We ran DFT (PBEsol) on AuCu3-type Pd₃La (ε_biax = -2.4% in the (001) plane) and found that its lowest optical phonon at the zone centre (negative if imaginary) is 97.31 cm⁻¹, its resistivity from phonons at 300 K (in the basal plane) is 6.962 μΩ cm, its resistivity from phonons at 300 K (along c) is 7.077 μΩ cm, its electron-phonon coupling constant λ is 0.115 and its electrons' mean free path at 300 K is 27.58 nm. We ran HSE06 hybrid DFT on TlLaSe2 [P-3m1] and found that its volume is 32.9 Å³ per atom. When MoWC [I4₁md] is calculated with DFT (PBEsol), the volume is 12.1 Å³ per atom. When a sheet of NaSbSeTe (-2.4% uniaxial strain along a shortest lattice vector) is calculated with r2SCAN+D3(BJ), the ionization potential is 4.41 eV. We ran DFT (PBE) on TmSI [Pmmn] and found that its volume is 37.6 Å³ per atom. We ran PET-OMAD-S (machine-learned potential) on B1 lanthanum phosphide (at p = 8 GPa) and found that its volume is 24.5 Å³ per atom. When LaP (Fm-3m) at ambient pressure is measured, the volume is 27.18 Å³/atom (diffraction). We ran HSE06 hybrid DFT on PbCsAs [Imm2] and found that its calculated least direct gap is 1.08 eV. When RuGdGe [Pnma] is calculated with r2SCAN meta-GGA, the shear modulus is 52 GPa and the Young's modulus is 136 GPa.